WSi2As2P2 (space group R3m, rhombohedral)
functional: an independent-particle absorption spectrum (r2SCAN+rVV10, shifted to HSE06's gap)
birefringence Δn at 589 nm: 0.341
index of refraction n for 589 nm light: 3.97
calculated blueshift of the optical absorption onset from the electronic band gap: 0.13 eV

vacancy-ordered double perovskite Rb2TeCl6 (space group Fm-3m, cubic)
functional: an independent-particle absorption spectrum (r2SCAN+rVV10, shifted to HSE06's gap)
birefringence Δn at 589 nm: 0.000
index of refraction n for 589 nm light: 2.10
calculated blueshift of the optical absorption onset from the electronic band gap: 0.28 eV
measured: refractive index 1.867 (powder, at 589 nm, grain immersion in white light)